When CdHg₃Te₄ in I-42m, no. 121 (-2% (100) biaxial strain) is calculated with r2SCAN, the ΔE vs. the undeformed cell is 3.373 meV/atom and the half-trace of the in-plane stress tensor (compression negative) is -0.787 GPa. When SrAl₂Si₂ in P-3m1, no. 164 is calculated with r2SCAN, the percent change in lattice parameter a per 1% change in volume is 0.30 and the % change in c per 1% change in cell volume is 0.40. When CsK₃Zn₂Sn₂ in Pm, no. 6 is calculated with r2SCAN, the electron effective mass is 0.83 m_0. When NiCu₅Ga₂ in Pbam, no. 55 is calculated with r2SCAN, the small-sphere absorption in water over the 400–700 nm range is 21 μm²/μm³ and the small-sphere absorption in water over the 700–1350 nm range is 3.9 μm²/μm³. When the Si₃Ge(110) [diamond structure (100)]/tetragonal zirconia(001) interface is calculated with r²SCAN+rVV10, the d_min (film–substrate) is 1.74 Å and the interface dipole is 0.64 eV. When SrPbBr in R-3m, no. 166 is calculated with PBEsol+D3 (remark: doubtful: it includes the strain energy of another functional's geometry), the formation energy from the elements is -1.48 eV/atom. We ran r²SCAN+rVV10 on W₂MoS₆ in P-6m2, no. 187 and found that its tungsten electric field gradient (Vzz) is -17.5 ×10²¹ V/m², its EFG asymmetry parameter η at the W site is 0.00, its molybdenum electric field gradient (Vzz) is -7.79 ×10²¹ V/m², its EFG asymmetry parameter η at the Mo site is 0.00, its Mo quadrupolar coupling constant CQ (absolute value) is 4.14 MHz and its frequency of the uppermost Mo NQR line is 1.24 MHz. When Nb substituting for Ta (site 1 of 3) in Ti5Ta5W2 in C2/m (1 in 15) is calculated with HSE06, the average DOS within approximately ±0.4 eV of the Fermi level is 0.919 states/eV per atom. We ran r²SCAN+rVV10 on La₂Ni₂Te in P-6m2, no. 187 and found that its electronic density of states at the Fermi level N(EF) is 0.96 per eV per atom. We ran r²SCAN+rVV10 on Au(AsF₆)F in P2₁/c, no. 14 and found that its formation energy from the elements is -1.85 eV/atom. When O on P's site in BeCdGe2P4 in I-4 is calculated with r²SCAN with HSE06 band edges, the number of unpaired electrons (q = +1) is 0.00, the number of unpaired electrons (q = 0) is 1 and the number of unpaired electrons (q = -1) is 0.00. As measured, ZnGeAs2 (I-42d) has a band gap of 1.15 eV (chalcopyrite, 300 K). We ran GW (G₀W₀@HSE06) on chalcopyrite zinc germanium diarsenide and found that its calculated minimum vertical band gap is 1.310 eV. When Ag₂CuPTe₄ in I-4, no. 82 is calculated with r²SCAN with spin–orbit coupling (remark: The undoped crystal's own electrons and holes change the coefficient by 10 μV/K or more up to 10¹⁹ per cm³ at 300 K, up to 10²⁰ at 600 K and up to 10²⁰ at 900 K, and the second set's often at heavier doping and lower temperature too. Those values hang on the overlap, and on giving electrons and holes the same relaxation time. r2SCAN can close a real gap. HSE06 gives these bands a gap of 0.37 eV), the Seebeck coefficient S (undoped, DOS scattering, 300 K) is 10 μV/K, the Seebeck coefficient S (undoped, DOS scattering, 600 K) is 16 μV/K and the Seebeck coefficient S (undoped, DOS scattering, 900 K) is 23 μV/K. We ran r2SCAN on the (110) face of Rh₅Al₂As in Pbam, no. 55 and found that its surface energy is 1.99 J m-2. When HfTi₂Al₂N₅ in R-3m, no. 166 is calculated with PET-OMat-S (machine-learned potential), the stiffness matrix element C44 is 148.5 GPa, the polycrystalline Poisson's ratio ν (Hill average) is 0.241, the vL (polycrystal) is 8.046 km/s, the isotropic aggregate VS is 4.699 km/s and the Debye temperature (elastic) is 728.6 K. In experiments on TbScO3 (Pnma), the band gap is 5.61 eV (film, ellipsometry). We ran GW (G₀W₀@r²SCAN) on orthorhombic perovskite terbium scandate (remark: 4f levels left out) and found that its calculated smallest valence-to-conduction band separation at the same k-point is 7.16 eV, its quasiparticle weight at the valence band maximum is 0.77 and its QP weight at the CBM is 0.80. When Ba₂Pd₂Ga in R-3m, no. 166 is calculated with r²SCAN+rVV10, the electronic density of states at the Fermi level N(EF) is 0.57 per eV per atom. We ran r²SCAN+rVV10 on amorphous Si37Al35La28 oxide (remark: a learned potential made the glass) and found that its harmonic specific heat at 500 K is 0.653 J g⁻¹ K⁻¹ and its harmonic specific heat at 600 K is 0.686 J g⁻¹ K⁻¹. We ran r2SCAN on Y₃Ag₂Al₉ in Immm, no. 71 and found that its plasma frequency along the a axis is 3.6 eV, its ħω_p,b is 3.1 eV and its Drude plasma energy ħω_p in the c direction is 2.5 eV. When the trigonal silicon nitride (10-10)/cubic gallium nitride (110) interface is calculated with r²SCAN+rVV10, the work of separation (WoS) is 2.79 J m-2, the d_min (film–substrate) is 1.71 Å and the interface dipole is -0.52 eV. When larnite (calcium orthosilicate) is calculated with r2SCAN, the 46 component of the elastic stiffness tensor in Voigt notation is -6.1 GPa. When holmium oxysulfide in P-3m1, no. 164 (at 300 kelvin) is calculated with r2SCAN, the a-axis lattice thermal conductivity of a single 100 nm grain is 11 W/mK, the grain-interior phonon thermal conductivity parallel to b at 100 nm grain size is 11 W/mK and the lattice contribution to the thermal conductivity along c within one grain of size 100 nm is 5.1 W/mK. When SrPbU₂O₈ in R-3m, no. 166 is calculated with HSE06, the calculated smallest valence-to-conduction band separation at the same k-point is 3.40 eV, the calculated band gap with SOC is 2.91 eV and the calculated smallest direct gap including spin–orbit coupling (SOC) is 3.07 eV. When Cu4BrCl5 in Pmmn is calculated with r²SCAN+U, the bromine electric field gradient (Vzz) is -12.9 ×10²¹ V/m², the EFG asymmetry parameter η at the Br site is 0.35, the Br quadrupolar coupling constant CQ (absolute value) is 96.2 MHz and the frequency of the uppermost Br NQR line is 49.1 MHz. When a neutral Fe vacancy in MnFe8 in I4/mmm (site 8h at 0.33 0.33 0, Fe-rich) is calculated with r2SCAN, the defect formation energy (no ionic relaxation) is 1.97 eV and the change in total magnetization is -2.4 μ_B. When Cs₂SnCl₄Br₂ in C2/m, no. 12 is calculated with LDA, the volume per atom is 29.4 Å³/atom. We ran r²SCAN+rVV10 on LiBaYTe₃ in Cmcm, no. 63 and found that its conduction-band density-of-states effective mass is 0.48 m_0, its effective density of states for electrons at T = 300 K is 8.5e+18 cm^-3, its gap to the next-higher conduction band is 0.45 eV, its hole mass is 0.55 m_0, its mh* (DOS) is 0.67 m_0 and its effective DOS Nv (T = 300 K) is 1.4e+19 cm^-3. We ran r2SCAN on Zr₅RuSb₂ in I4/mcm, no. 140 and found that its plasma frequency ωp is 2.45 eV, its Fermi velocity vF (rms) is 2.31 ×10⁵ m/s, its ρ0λ product is 21.0 ×10⁻¹⁶ Ω m², its smallest intraband plasma frequency is 2.28 eV, its ωp,max is 2.75 eV and its resistivity × MFP along the best axis is 16.3 ×10⁻¹⁶ Ω m². We ran r²SCAN+rVV10 on Nb2Te3 in C2/m and found that its plasma frequency ωp is 1.69 eV, its Fermi velocity vF (rms) is 2.60 ×10⁵ m/s, its ρ0λ product is 47.8 ×10⁻¹⁶ Ω m², its smallest intraband plasma frequency is 1.30 eV, its ωp,max is 2.04 eV and its resistivity × MFP along the best axis is 33.4 ×10⁻¹⁶ Ω m². We ran r2SCAN on NiCu₃Be₄ in I4/mmm, no. 139 and found that its shear modulus is 81 GPa and its elastic modulus is 209 GPa. When Ba₂NiPtO₆ in P-3m1, no. 164 is calculated with r²SCAN+U, the average Bader charge of Ba is 1.65 e, the average Bader charge of Ni is 1.46 e, the average Bader charge of Pt is 1.48 e and the average Bader charge of O is -1.04 e. When Hf₂MgN in Cmcm, no. 63 is calculated with r2SCAN, the calculated VBM–CBM gap is 0.00 eV.